Simulation summary

r²SCAN run on Fe₂GeSi in P4/mmm, tetragonal finished: interband ε2 (3 eV) = 17, interband ε2 (5 eV) = 8.6
r²SCAN run on Ca₂MgZn₃ in P6₃/mmc, hexagonal finished: field gradient Vzz (Ca) = 0.87 ×10²¹ V/m², field gradient's asymmetry (Ca) = 0.00, quadrupole coupling size (Ca) = 0.855 MHz, highest NQR line (Ca) = 0.183 MHz, field gradient Vzz (Mg) = -0.14 ×10²¹ V/m², field gradient's asymmetry (Mg) = 0.00
DD-r2SCANH with spin-orbit coupling run on Cd₅OS₄ in Cmc2₁, orthorhombic finished: calculated band gap = 2.28 eV
r²SCAN run on Cr23C6 in Fm-3m finished: volume = 10.6 Å³ per atom [measured: volume 10.41 Å³/atom (diffraction)]